Calculated properties

Compound; Space group; System; Method; Remark; Result; lab value
RhSi₃P₃; P2₁, no. 4; (101) surface plane, top layer Si, then 2 P, from the bulk band edges; r2SCAN meta-GGA; -; surface IP 5.51 eV; -
TiSn₂O₆; P4₂/mnm, no. 136; (101) surface plane, top layer O, then SnO, from the bulk band edges; HSE06 hybrid DFT; -; surface IP 8.15 eV; -
Rb₄Mg₃H₁₀; Cmce, no. 64; (001) surface plane, top layer half a plane of H, then Mg, from the bulk band edges; HSE06 hybrid DFT; -; surface IP 5.50 eV; -
Hg8Cd7PdO16; P-1; (120) surface; r2SCAN meta-GGA; -; surface IP 4.73 eV; -
ZnInGeAs₃; Cm, no. 8; (010) surface plane; r²SCAN+rVV10; -; surface IP 5.09 eV; -
GeSe2; Ibam; (010) surface, ending in Se over Ge, from the bulk band edges; r²SCAN+rVV10; -; surface IP 6.02 eV; -
Ba₂Cu₂CoO₂S₂; I4/mmm, no. 139; (101) surface plane, top layer half a plane of Ba, then Cu, from the bulk band edges; HSE06 hybrid DFT; -; surface IP 4.09 eV; -
LaBiO₂Se; P2₁/m, no. 11; (010) surface plane, 8.1 Å slab; r2SCAN meta-GGA; -; surface IP 4.39 eV; -
CsGdSiS₄; P2₁2₁2₁, no. 19; (001) surface plane, top layer Cs, then S, from the bulk band edges; r²SCAN+rVV10; -; surface IP 4.01 eV; -
AlTe; P2/m; (001) surface; r²SCAN+rVV10; -; surface IP 5.04 eV; -
cadmium tetraphosphide; P2₁/c, no. 14; (100) surface plane; r2SCAN meta-GGA; -; surface IP 4.11 eV; -
Ba₂SrSb₂; P2₁/c, no. 14; (010) surface plane, top layer Ba, then Ba and Sr, from the bulk band edges; HSE06 hybrid DFT; -; surface IP 2.93 eV; -
Zr₂TiN₄; Pnma, no. 62; (100) surface plane; r2SCAN meta-GGA; -; surface IP 4.90 eV; -
fluorite cerium(IV) oxide; -; (311) surface plane, 9.8 Å slab; DFT (PBEsol); -; surface IP 5.30 eV; CeO2 (Fm-3m): surface ionisation energy 7.55 eV (film, (111) face, photoelectron spectroscopy)
Cu₃In₃SiSe₈; P-4, no. 81; (102) surface plane, top layer Se, then Cu and CuSiSe, from the bulk band edges; r²SCAN+rVV10; -; surface IP 5.42 eV; -
Ba₄SiCl₄; C2/m, no. 12; (010) surface plane, 9.3 Å slab; r2SCAN meta-GGA; -; surface IP 2.35 eV; -
CaOCl; C2/m, no. 12; 2D slab, N = 3 layers; HISS; -; surface IP 9.22 eV; -
BaCrSeO₆; C2, no. 5; (10-1) surface plane, top layer O, then BaCrSeO₃, from the bulk band edges; r2SCAN meta-GGA; -; surface IP 5.39 eV; -
Rb₂LiAs; Cmcm, no. 63; (010) surface plane, 16.4 Å slab; DFT (PBEsol); -; surface IP 2.53 eV; -
MnSn2O6; Pbcn; (310) surface; r²SCAN+U; -; surface IP 7.34 eV; -
In₄GeS₄; Pa-3, no. 205; (111) surface plane; r2SCAN meta-GGA; -; surface IP 5.65 eV; -
Ag2Sn3Se4; C2/m; (110) surface, ending in half a plane of Sn over Se, from the bulk band edges; r²SCAN+rVV10; -; surface IP 4.94 eV; -
LuBiO₃; Pnma, no. 62; (100) surface plane, 12.2 Å slab; WC; -; surface IP 5.47 eV; -
α-lithia; -; (110) surface plane, top layer Li₂O, then Li₂O, from the bulk band edges; r2SCAN meta-GGA; -; surface IP 5.17 eV; -
Ba(OH)₂·H₂O; Pmc2₁, no. 26; (110) surface plane, top layer O (out of OH), then H (out of OH) and BaH, from the bulk band edges; HSE06 hybrid DFT; -; surface IP 5.97 eV; -
LuBiO₄; P2₁/c, no. 14; (100) surface plane, 7.6 Å slab; HSE06 hybrid DFT; -; surface IP 6.68 eV; -
CsAg₃Te₃; C2/m, no. 12; (001) surface plane; r2SCAN meta-GGA; -; surface IP 3.71 eV; -
Hf₂ZrS₄Se₂; -; neutral Hf vacancy (VHf) (site 2 of 2) in a sheet, 36-atom simulation cell; N12-SX; doubtful; IP 6.73 eV; -
KYGeS4; P21; (10-4) surface, ending in K (out of K2Y2) over S, half a plane of K2Y2, Ge, 3 S, S, 3 S, Ge, KY2 (out of K2Y2) and Ge, from the bulk band edges; r²SCAN+rVV10; -; surface IP 4.25 eV; -
SrCF; C2/m; (010) surface, 10.2 Å film; HSE06 hybrid DFT; -; surface IP 5.35 eV; -
ordered SiTe₀.₅Se₁.₅; Cm, no. 8; (20-1) surface plane, top layer Se, then Te, from the bulk band edges; HSE06 hybrid DFT; -; surface IP 5.89 eV; -
BaSrSi; Pnma, no. 62; (001) surface plane, top layer Ba, then Si, from the bulk band edges; HSE06 hybrid DFT; -; surface IP 2.05 eV; -